- RbCaF3 (110) with a FeNi3 (110) overlayer: r2SCAN+rVV10 shortest distance across 1.95 Å, interface dipole 1.08 eV
- Lu2Zn17 (P63/mmc): DFT-r2SCAN states at the Fermi level 0.24 per eV per atom
- BiCuS4Zr (Imma, No. 74): DFT-r2SCAN lowest optical phonon at the zone centre (negative if imaginary) 40.40 cm⁻¹
- Co5Si3U (P4/mmm, No. 123), +2.25% biaxial strain parallel to (001), zero out-of-plane strain: DFT-HSE06 (remark: doubtful: a control may not isolate what it is meant to, or may not be quite as described) density of states within about 0.2 eV of the Fermi level 0.350 states/eV per atom, largest spin moment on one atom 2.103 μB
- InGa2Se2 (R3m): DFT-r2SCAN bulk modulus 38 GPa
- Ga2Pt3S2 (R-3m, No. 166): DFT-r2SCAN unscreened plasma energy of free electrons 2.85 eV, lowest plasmon 20.20 eV, plasmonic quality −ε1/ε2 at 633 nm 0.19, sunlight absorbed by an opaque piece 48 %, daylight through a 10 nm film 37 %, width of hyperbolic range 0.00 eV
- zinc-blende Si0.5Ge0.5 (F-43m, No. 216), antimony substitutional on silicon neighboring a fluorine interstitial defect, ordered alloy: DFT-HSE06 (remark: F_i can rearrange into a lower defect) binding energy (positive if they attract) (Fermi level at mid-gap) 0.39 eV, binding energy (positive if they attract) (Fermi level at the conduction band's bottom) 0.39 eV, binding energy (positive if they attract) (between neutral defects) 1.49 eV
- CrCuGa2Rh4 (P4/mmm, No. 123), 7.5 GPa: PBEsol+DMFT largest lasting moment of a d shell in the paramagnet 2.883 μB, largest instantaneous moment of a d shell 3.229 μB
- B6Co4O13 (I-43m, No. 217), double counting: following, bands: pbesol, kelvin: 600: PBEsol+DMFT at 600 K magnetic ions' share of the states at the poorer edge of the gap by DMFT, taken as 0 if there is no gap or a wide band sets it 85 %
- AuCuSb2Sr2 (P-6m2, No. 187): r2SCAN+rVV10 plasma frequency 0.57 eV, rms Fermi velocity 4.53 ×10⁵ m/s, resistivity times mean free path 931 ×10⁻¹⁶ Ω m², lowest plasma frequency 0.19 eV, highest plasma frequency 0.68 eV, resistivity times mean free path along best axis 689 ×10⁻¹⁶ Ω m²
- NbN/diamond (001) interface: DFT-r2SCAN interface energy 3.87 J/m²
- wurtzite CdS (P63mc), on the r2SCAN+rVV10 structure: G₀W₀@r2SCAN computed least direct gap 2.56 eV [experiment: band gap 2.58 eV (at 1.3 K)]
- PtF5 (C2/c): r2SCAN+rVV10 electron density of states mass 17 m_e, effective density of conduction states at 300 K 1.8e+21 per cm³, distance to the next conduction band of its spin 0.00 eV, hole mass 7.4 m_e, hole density of states mass 6.4 m_e, effective density of valence states at 300 K 4.1e+20 per cm³
- SnSiGe2 (Pmn21): DFT-HSE06 volume 24.8 Å³ per atom
- (10-10) Al3Sb3Ti10 surface (P-62m, No. 189): DFT-r2SCAN work function 4.33 eV
- AcFeMnO12Sr3Ti2 (I4_1/amd, No. 141), ion: H, by: interstitial, directions: 3: r2SCAN (on a learned potential's structures, which DFT didn't relax again where its forces were small, with any size correction from that potential's own relaxations) migration barrier for interstitial H in all three directions 0.3 eV
- Na3ScF6 (P21/c): r2SCAN+SOC r2SCAN gap with the coupling 7.95 eV
- GeO2 (C2, No. 5), conduction electrons: r2SCAN+SOC Seebeck coefficient at 900 K (doping 1e+18 per cm³) -544 μV/K, Seebeck coefficient at 900 K (doping 1e+19 per cm³) -348 μV/K, Seebeck coefficient at 900 K (doping 1e+20 per cm³) -164 μV/K
- As2CuLa2MnO2 (P-4m2, No. 115): DFT-r2SCAN field gradient Vzz (La) 8.07 ×10²¹ V/m², field gradient's asymmetry (La) 0.13, quadrupole coupling size (La) 40.2 MHz, highest NQR line (La) 8.60 MHz, field gradient Vzz (Mn) 1.87 ×10²¹ V/m², field gradient's asymmetry (Mn) 0.00
- Na2ScInCl6 (R3), R3 order with 25% unlike pairs: DFT-PBEsol energy relative to the R3 order with 100% unlike pairs -2.782 meV/atom
- ordered Ba0.5Sr0.5AgP (P-3m1, No. 164), 300 K: r2SCAN+rVV10 lattice thermal conductivity (a) 4.4 W/(m K), lattice thermal conductivity (b) 4.4 W/(m K), lattice thermal conductivity (c) 3.0 W/(m K)
- 2D heterostructure GeBi2Te4/Bi2Te2Se: r2SCAN+rVV10 with HSE06 band edges (remark: this method failed a lab check: barrier for holes) hole barrier from the lower sheet into the upper -0.286 eV
- Cl4LiY (C2/m, No. 12), uniaxial strain ∥ [010]: +1%: rVV10 energy relative to the unstrained cell 0.363 meV/atom, uniaxial stress, positive in tension 0.467 GPa
- FeMnPo2 (Pccm, No. 49): DFT-HSE06 computed least direct gap 1.53 eV